calcium copper bismuth antimonide (Ca2Cu2BiSb) [P-4m2, no. 115], 1 + 1 superlattice by r²SCAN (remark: doubtful: the gap is so narrow that the bands may be crossed or inverted) => calculated band-gap energy 0.0 eV
chalcopyrite ZnGeAs2 [I-42d], +3% biaxial strain in the (100) plane, other dimensions held by HSE => calculated band-gap energy 0.6 eV [measured: unstrained ZnGeAs2 (I-42d): band gap = 1.15 eV]
RaEuTe2 [R-3m] by HSE => calculated band-gap energy 1.5 eV
TeO2 [Pmc21] by HSE => calculated band-gap energy 4.3 eV [measured: TeO2 (amorphous): optical gap = 3.79 eV (bulk glass)]
hexagonal RhB by GGA-PBEsol => calculated band-gap energy 0.0 eV
potassium silver titanium selenide (K2Ag2TiSe4) [C222, no. 21] by HSE => calculated band-gap energy 2.1 eV
Ga5P4Sb [R3m] by HSE => calculated band-gap energy 0.6 eV
intermetallic Sc2Pd3Al9 [C2/c, no. 15] by r²SCAN => calculated band-gap energy 0.0 eV
3R-AgInO2 by HSE => calculated band-gap energy 1.6 eV [measured: optical gap = 2.1 eV (from a Tauc plot, at an unstated temperature, by diffuse reflectance, on a powder)]
platinum phosphide (Pt2P) [P4/mmm, no. 123] by HSE => calculated band-gap energy 0.0 eV
NaGaBiSb3 [Pnma] by HSE => calculated band-gap energy 0.6 eV
intermetallic ZrNbRu2 [Fm-3m, no. 225] by HSE => calculated band-gap energy 0.0 eV